PBEsol gives CuHf₂As₃ (No. 115) a V/N of 17.5 Å³ per atom.

r2SCAN+rVV10 gives FrMgSbTe₃ (No. 11) a V/N of 39.8 Å³ per atom.

r2SCAN+rVV10 gives a random alloy of B0.75Ga0.25N (P63/mmc) (remark: The cell didn't keep the structure that is given, since its atoms moved up to 1.3 Å from their sites, so its values are those of a distorted form) a V/N of 10.0 Å³ per atom.

r2SCAN+rVV10 gives CeTeI (No. 59) a V/N of 42.1 Å³ per atom.

r2SCAN predicts that YVPd₆ (No. 123) has a V/N of 15.8 Å³ per atom.

r2SCAN gives PrTb₃ (No. 194) a V/N of 34.0 Å³ per atom.

Measurements on LiAsSe2 (Cc) find a volume of 21.74 Å³/atom (100 K, diffraction). r2SCAN+rVV10 predicts that LiAsSe₂ (No. 9) has a V/N of 21.9 Å³ per atom.

PBEsol predicts that Sr₂NiO₃Br (No. 129) has a V/N of 16.2 Å³ per atom.